Simulation summary

Crystal; Space group; Method; Result; expt.
hexagonal Zr6InSn; P-6m2, No. 187; r2SCAN; "shear modulus 34.0 GPa; Young's modulus 92.0 GPa; Poisson ratio 0.35; density 7.24 g/cm³; hydrostatic bulk modulus 103 GPa; universal anisotropy index 1.2"; -
β-Ga2Se3; Cc; r2SCAN+rVV10; "shear modulus 25 GPa; Young's modulus 61 GPa"; Ga2Se3 (F-43m): Young's modulus = 60.5 GPa (Berkovich nanoindentation)
orthorhombic Y5Sn2Si2; Cmce, No. 64; r2SCAN; "shear modulus 32.6 GPa; Young's modulus 83.5 GPa; Poisson ratio 0.28; density 5.22 g/cm³; hydrostatic bulk modulus 63.6 GPa; universal anisotropy index 1.2"; -
hexagonal Mg2NiGa; P6_3/mmc, No. 194; r2SCAN; "shear modulus 48.1 GPa; Young's modulus 119 GPa; Poisson ratio 0.24; density 4.45 g/cm³; hydrostatic bulk modulus 72.3 GPa; universal anisotropy index 0.33"; -
rhombohedral Sc2BiAs; R-3m, No. 166; r2SCAN; "shear modulus 44.5 GPa; Young's modulus 112 GPa; Poisson ratio 0.26; density 6.57 g/cm³; hydrostatic bulk modulus 76.6 GPa; universal anisotropy index 0.63"; -
NaFe2F6; P42nm; r2SCAN+U; "shear modulus 29.1 GPa; Young's modulus 77.9 GPa; Poisson ratio 0.34; density 3.69 g/cm³; hydrostatic bulk modulus 79.8 GPa; universal anisotropy index 2.0"; -
cubic MgGa3; Pm-3m, No. 221; r2SCAN; "shear modulus 16.7 GPa; Young's modulus 45.9 GPa; Poisson ratio 0.37; density 5.45 g/cm³; hydrostatic bulk modulus 58.4 GPa; universal anisotropy index 0.10"; -
monoclinic Mn2P3; C2/m, No. 12; r2SCAN; "shear modulus 99.8 GPa; Young's modulus 208 GPa; Poisson ratio 0.04; density 4.97 g/cm³; hydrostatic bulk modulus 74.0 GPa; universal anisotropy index 0.57"; -
NbMoB2; Pmc21; r2SCAN; "shear modulus 188 GPa; Young's modulus 466 GPa; Poisson ratio 0.24; density 8.05 g/cm³; hydrostatic bulk modulus 297 GPa; universal anisotropy index 0.16"; -
orthorhombic Sb2O2(SO4); P2_12_12, No. 18; r2SCAN+rVV10; "shear modulus 18.5 GPa; Young's modulus 45.7 GPa; Poisson ratio 0.24; density 4.60 g/cm³; hydrostatic bulk modulus 27.1 GPa; universal anisotropy index 1.3"; Sb2O2(SO4) (phase not stated): density = 4.89 g/cm³ (298 K)
rhombohedral NaSi3As; R3m, No. 160; r2SCAN; "shear modulus 30 GPa; Young's modulus 76 GPa"; -
hexagonal Ti4C2PSe; P-6m2, No. 187; r2SCAN; "shear modulus 134 GPa; Young's modulus 324 GPa; Poisson ratio 0.21; density 5.20 g/cm³; hydrostatic bulk modulus 183 GPa; universal anisotropy index 0.12"; -
CaY2Zn4Si4; Immm; r2SCAN; "shear modulus 56.0 GPa; Young's modulus 138 GPa; Poisson ratio 0.23; density 4.79 g/cm³; hydrostatic bulk modulus 84.5 GPa; universal anisotropy index 0.15"; -
hexagonal CaNi2Ir3; P6/mmm, No. 191; r2SCAN; "shear modulus 90.9 GPa; Young's modulus 238 GPa; Poisson ratio 0.31; density 12.9 g/cm³; hydrostatic bulk modulus 205 GPa; universal anisotropy index 0.06"; -
rhombohedral Mg3In2Se6; R3, No. 146; r2SCAN+rVV10; "shear modulus 15.3 GPa; Young's modulus 40.1 GPa; Poisson ratio 0.31; density 4.23 g/cm³; hydrostatic bulk modulus 34.7 GPa; universal anisotropy index 0.17"; -
HfRu2Ir2Ga2Al; R3m; r2SCAN+rVV10; "shear modulus 115 GPa; Young's modulus 298 GPa"; -